Q: What does r2SCAN+U+rVV10 give for Cs3Ti2Br9 (Cmc21)?
A: The Curie–Weiss temperature is 6.5 K.

Task: estimate the r2SCAN meta-GGA result for NiPS (Pmn21).
Answer: Curie–Weiss temperature 125 K

Task: estimate the r2SCAN+U result for MnTlNa$_{2}$F$_{8}$ (#12).
Answer: Curie–Weiss temperature -0.64 K

Q: What does r2SCAN+U give for FeInGaF6 (C2)?
A: The Curie–Weiss temperature is -0.27 K.

Task: estimate the r2SCAN meta-GGA result for VTaSb$_{4}$ (#8) (remark: With all its spins parallel, the crystal lies 0.41 meV per spin above this order in r2SCAN, which is far less than in the model. So its spins don't follow the model, and none of these values can be relied on).
Answer: Curie–Weiss temperature -108 K

Task: estimate the r2SCAN+U result for RuNiLaSrO$_{6}$ (#7).
Answer: Curie–Weiss temperature -30 K

Task: estimate the r2SCAN+U result for MnCsP$_{4}$O$_{12}$ (#4).
Answer: Curie–Weiss temperature -1.2 K

Q: What does r2SCAN+U+rVV10 give for CoKRbBr$_{4}$ (#11)?
A: The Curie–Weiss temperature is -7.1 K.

Task: estimate the r2SCAN+U result for Ni$_{3}$(SeO$_{3}$)$_{3}$·H$_{2}$O (#2).
Answer: Curie–Weiss temperature -44 K
In experiments on it, the Curie-Weiss temperature is -85 K (from a fit above 100 K, by magnetic susceptibility).

Q: What does r2SCAN meta-GGA give for Sr3CrSb2O9 (P-3m1)?
A: The Curie–Weiss temperature is 237 K.